PBEsol with spin–orbit coupling gives Ta<sub>2</sub>Hf [P6<sub>3</sub>/mmc] a superconducting gap of 0.49 meV, a gap spread of 53 %, a London penetration depth of 88 nm, a coherence length of 54 nm, a Sommerfeld coefficient with phonon enhancement of 17 mJ/(K² mol of formula units) and a states of both spins at Fermi level of 1.38 per eV per atom.
r²SCAN+rVV10 predicts that Cu<sub>2</sub>PS<sub>5</sub> [P1] has a shear modulus of 18.1 GPa, a Young's modulus of 45.6 GPa, a Poisson ratio of 0.26, a density of 3.28 g/cm³, a hydrostatic bulk modulus of 28.1 GPa and a universal anisotropy index of 1.9.
r2SCAN predicts that Ba2AlP2 [Cmc21] has a formation energy of -1.04 eV per atom.
When unstrained InLa3O (perovskite, Pm-3m) is measured, the band gap is 0 eV (a metal, no gap). MN15-L predicts that antiperovskite InLa<sub>3</sub>O (uniaxially strained by +2.25% along [110]) has a calculated band gap of 0.00 eV.
r2SCAN gives PtPd<sub>3</sub>Y<sub>2</sub>Si<sub>4</sub> [P-4m2] a plasma frequency of 4.90 eV, a rms Fermi velocity of 6.01 ×10⁵ m/s, a resistivity times mean free path of 13.0 ×10⁻¹⁶ Ω m², a lowest plasma frequency of 3.91 eV, a highest plasma frequency of 5.33 eV and a resistivity times mean free path along best axis of 11.0 ×10⁻¹⁶ Ω m².
r²SCAN+U predicts that FeAcO<sub>3</sub> [Imma] has an electron density of states mass of 15 m_e, an effective density of conduction states at 300 K of 1.5e+21 per cm³, a distance to the next conduction band of its spin of 0.00 eV, a hole mass of 0.96 m_e, a hole density of states mass of 3.5 m_e and an effective density of valence states at 300 K of 1.6e+20 per cm³.
r²SCAN+rVV10 predicts that AlTcSc<sub>2</sub> [Fm-3m] has a shear modulus of 50 GPa and a Young's modulus of 132 GPa.
r2SCAN gives Nb3Mn2Ru [P4/mmm] a states at the Fermi level per eV per atom of its element (Nb 4d) of 0.48, a states at the Fermi level per eV per atom of its element (Mn 3d) of 0.37 and a states at the Fermi level per eV per atom of its element (Ru 4d) of 0.42.
r2SCAN gives perovskite NiLaO<sub>3</sub>(10-11) [R-3c] (terminated by half a plane of LaO over O) a tensile surface stress averaged over directions of 0.3 N/m.
PBEsol gives Se-site S (next to 2 Sn and 1 V) in a sheet of SnVSe<sub>4</sub> (with 6.25% sulfur) a work function of 5.47 eV.
r²SCAN+U gives Cs<sub>2</sub>Mn(SeO<sub>4</sub>)<sub>2</sub>·6H<sub>2</sub>O [P2<sub>1</sub>/c] an elastic constant (C11) of 34.7 GPa, an elastic constant (C12) of 17.3 GPa, an elastic constant (C13) of 20.3 GPa, an elastic constant (C22) of 38.0 GPa, an elastic constant (C23) of 14.3 GPa and an elastic constant (C33) of 36.8 GPa.
r²SCAN+rVV10 predicts that RhPtTe<sub>3</sub> [R-3m] has a field gradient Vzz (Rh) of 2.21 ×10²¹ V/m² and a field gradient's asymmetry (Rh) of 0.00.
PBEsol predicts that Co<sub>4</sub>YNaO<sub>8</sub> [F-43m] has a lattice constant a of 8.331 Å.
In the lab, FeCo2Ge (L2_1, Fm-3m) shows a saturation moment per atom of 1.43 μB. r²SCAN with spin–orbit coupling predicts that FeCo<sub>2</sub>Ge [P4/mmm] has a spin magnetisation of 1.49 T.
GW (G0W0 from r²SCAN) predicts that sodium metagermanate (Na<sub>2</sub>GeO<sub>3</sub>) [Cmc2<sub>1</sub>] has a calculated least direct gap of 6.58 eV, a quasiparticle weight at valence top of 0.78, a quasiparticle weight at conduction bottom of 0.86, a calculated band gap with spin-orbit coupling of 6.33 eV and a calculated least direct gap with spin-orbit coupling of 6.58 eV.
r2SCAN gives Sn<sub>2</sub>Sc<sub>4</sub>CN [P-3m1] a nearest neighbours (Sc–N) of 2.26 Å, a nearest neighbours (Sc–C) of 2.28 Å and a nearest neighbours (Sc–Sn) of 3.08 Å.
r²SCAN+rVV10 predicts that AlYSe<sub>2</sub>S [Pnma] has a formation energy of -1.65 eV per atom.
r2SCAN gives diplatinum silicide (Pt<sub>2</sub>Si) [P6<sub>3</sub>/mmc] a calculated band gap of 0.00 eV.
PBEsol gives TiNb [Cmmm] a density of states within about 0.2 eV of the Fermi level of 1.663 states/eV per atom, a mean Fermi velocity of 3.648 10⁵ m/s, a Drude plasma energy (mean over directions) of 6.754 eV and a resistivity times mean free path, ρλ (mean over directions) of 4.830 10⁻¹⁶ Ω m².
As measured, BN (F-43m) has a volume of 5.91 Å³/atom (diffraction). r²SCAN+rVV10 predicts that r-boron nitride [R3m] has a volume of 8.8 Å³ per atom.
r2SCAN predicts that MgRh3Si7 [R-3c] has a mean interband ε2 from 800 to 2500 nm of 16.
r2SCAN predicts that Sn<sub>3</sub>Hf<sub>12</sub>AuO<sub>32</sub> [P1] has a bulk modulus of 187 GPa.
r2SCAN gives IrTiSr<sub>2</sub>O<sub>6</sub> [C2/m] (T/K = 300) (remark: metallic, and in good metals electrons carry most of the heat; the lattice part leaves out scattering by electrons, so may be too high) a lattice thermal conductivity (a) of 4.3 W/(m K), a lattice thermal conductivity (b) of 4.6 W/(m K) and a lattice thermal conductivity (c) of 4.6 W/(m K).
r2SCAN gives Sr2LaY [P4mm] a bulk modulus of 19 GPa.
PET-OMat-S (machine-learned potential) gives TiMo3 [Immm] a volume of 15.7 Å³ per atom.
r2SCAN predicts that ZnMn<sub>4</sub>Hf<sub>5</sub> [P4/mmm] has a resistivity times mean free path along worst axis of 23.6 ×10⁻¹⁶ Ω m² and a spin polarisation of current of 5 %.
HSE06+D3(BJ) predicts that ReWMoNbSe<sub>8</sub> [Pmm2] (biaxially strained by +1.5% in the (010) plane) has a density of states within about 0.4 eV of the Fermi level of 0.258 states/eV per atom, an energy relative to the unstrained cell of 5.398 meV/atom and a mean in-plane stress, positive in tension of 3.086 GPa.
r²SCAN+rVV10 with HSE06 band edges predicts that a vacant N site in C<sub>18</sub>H<sub>18</sub>Br<sub>2</sub>N<sub>2</sub> [P2<sub>1</sub>/c] (remark: Its formation energy is below zero at every Fermi level, so either the crystal takes up this defect in bulk, or a competing phase that would limit it isn't listed) has a transition level above valence band (+1/0) of 1.01 eV, a transition level below conduction band (+1/0) of 3.14 eV, a transition level above valence band (0/-1) of 4.06 eV and a transition level below conduction band (0/-1) of 0.10 eV.
r2SCAN predicts that the (210) surface of OsSn [P213] (remark: may be polar) has a surface energy of 1.19 J/m².
r2SCAN predicts that Cr3Si4 [I4/mmm] (remark: metallic, and in good metals electrons carry most of the heat) has a bulk over shear modulus of 1.33, a longitudinal sound speed of 9.01 km/s, a transverse sound speed of 5.52 km/s, a mean sound speed of 6.10 km/s, a Debye temperature of 802 K and a minimum lattice thermal conductivity of 2.2 W/(m K).
r2SCAN predicts that CuHf<sub>2</sub>BaAs<sub>4</sub> [Cmcm] has a plasma frequency of 2.66 eV, a rms Fermi velocity of 4.47 ×10⁵ m/s, a resistivity times mean free path of 33.7 ×10⁻¹⁶ Ω m², a lowest plasma frequency of 1.94 eV, a highest plasma frequency of 3.19 eV and a resistivity times mean free path along best axis of 22.8 ×10⁻¹⁶ Ω m².
r2SCAN gives YbCaC<sub>2</sub>Br [P-1] a resistivity times mean free path along worst axis of 157 ×10⁻¹⁶ Ω m².